DFT results

DFT (PBEsol) run on InGa3Al2Sb6 in Cm finished: formation energy = -0.1 eV per atom
r2SCAN meta-GGA run on Sc6Au2ON in Fm-3m finished: formation energy = -1.5 eV per atom
r2SCAN meta-GGA run on La8MgNi2Al in Imm2 finished: formation energy = -0.2 eV per atom
r2SCAN meta-GGA run on Ba9Al4 in I4/m finished: formation energy = -0.1 eV per atom
rSCAN run on Mg6La4CuAg in Fmm2 (remark: doubtful: it includes the strain energy of another functional's geometry) finished: formation energy = -0.1 eV per atom
DFT-LDA run on Ti4BN3 in R-3m (remark: doubtful: it includes the strain energy of another functional's geometry) finished: formation energy = -1.8 eV per atom
r2SCAN meta-GGA run on CrIrAl5 in P4/mmm finished: formation energy = -0.4 eV per atom
r2SCAN meta-GGA run on Ca3Mg2As2S2 in P21/m finished: formation energy = -1.7 eV per atom
HSE06 hybrid DFT run on ZnSO4 in Pna21 finished: formation energy = -1.5 eV per atom; vs observed: ZnSO4 (Pnma): formation enthalpy -983 kJ/mol (powder, standard thermochemical table)
r2SCAN meta-GGA run on Pt3AuAs8 in R-3 finished: formation energy = -0.4 eV per atom
vdW-DF-cx run on Cs2TeI6 in Fm-3m finished: formation energy = -0.9 eV per atom
r²SCAN+rVV10 run on Bi3AsTe6 in R3m finished: formation energy = -0.2 eV per atom
r2SCAN meta-GGA run on MgNiIn3 in P21/m finished: formation energy = -0.1 eV per atom
r2SCAN meta-GGA run on TbInF4 in Cm finished: formation energy = -3.5 eV per atom
r2SCAN meta-GGA run on CoNiZnGe in F-43m finished: formation energy = -0.1 eV per atom
DFT (PBEsol) run on CaAg2In in Fm-3m finished: formation energy = -0.3 eV per atom